Computed values

At the hybrid DFT (HSE06) level, monoclinic DySc2In3Te6 [C2/m] (remark: 4f levels left out) shows a computed energy gap of 0.00 eV.

According to hybrid DFT (HSE06), a random solid solution of V0.5Cr1.5O3 [R-3c] has a computed energy gap of 2.78 eV.

At the hybrid DFT (HSE06) level, monoclinic CsCuInCl6 [C2] shows a computed energy gap of 2.93 eV.

At the HISS level, tetragonal HfNbRuZn [I4/mmm] shows a computed energy gap of 0.00 eV.

According to hybrid DFT (HSE06), orthorhombic K2CdGe2O6 [C222_1] has a computed energy gap of 4.22 eV.

At the hybrid DFT (HSE06) level, tetragonal WPt3 [I4/mmm] (at 5 GPa) shows a computed energy gap of 0.00 eV.

At the hybrid DFT (HSE06) level, orthorhombic PbSn [Pmna] shows a computed energy gap of 0.00 eV.

According to hybrid DFT (HSE06), triclinic CaVO3 [P-1] has a computed energy gap of 2.89 eV.

According to hybrid DFT (HSE06), monoclinic ordered In0.25Ga0.75N [Cm] has a computed energy gap of 2.18 eV. Experiment gives In0.25Ga0.75N (alloy, P63mc) a band gap of 2.55 eV (film, 105 nm, 295 K, optical transmission).

According to revM06, orthorhombic GaAlBP3 [Imm2] has a computed energy gap of 2.87 eV.

According to hybrid DFT (HSE06), HgCdS2 [P3m1] has a computed energy gap of 1.14 eV.

According to hybrid DFT (HSE06), cubic ScNbCo4 [F-43m] (+2% biaxial strain in the (110) plane) has a computed energy gap of 0.00 eV.

At the MS-PBEl level, tetragonal V2MoAl [P4_2/mmc] (-1.5% uniaxial strain along [110], other dimensions held) shows a computed energy gap of 0.00 eV.

According to evGW0@r2SCAN, orthorhombic ZnGaAlO4 [Imma] has a computed energy gap of 5.90 eV.

According to hybrid DFT (HSE06), C14H22O8P2S2 [P-1] has a computed energy gap of 3.90 eV.

At the evGW0@r2SCAN level, AgGaGeSe4 [I-4] (+2.4% uniaxial strain along [100], other dimensions held) shows a computed energy gap of 2.35 eV. As measured, unstrained AgGaGeSe4 (tetragonal) has a band gap of 2.27 eV.

At the DD-r2SCANH with spin-orbit coupling level, triclinic ZnIn3AsSe4 [P1] shows a computed energy gap of 1.82 eV.

According to DFT-LDA, tetragonal InBi [I4/m] has a computed energy gap of 0.00 eV.

According to HSE06+D3(BJ), trigonal Pt4S2Se5Te [P3m1] (+0.5% biaxial strain in the (0001) plane) (remark: doubtful: it relaxed to a cell whose proportions differ from the given one's by over 8%) has a computed energy gap of 0.00 eV.

At the r2SCAN+U+rVV10 level, CuTiF6 [P21/c] shows a computed energy gap of 0.87 eV.

At the HSE12s level, monoclinic YTaS4 [P2/m] shows a computed energy gap of 1.02 eV.

According to hybrid DFT (HSE06), monoclinic Ac2HgPuO8 [P2/m] has a computed energy gap of 1.76 eV.

According to evGW0, rhombohedral CdTe [R3m] has a computed energy gap of 1.97 eV. Experiment gives CdTe (F-43m) a band gap of 1.4 eV (298 K, direct).

According to LAK, TiCoSi [Pnma] (+2% uniaxial strain along [100]) has a computed energy gap of 0.00 eV.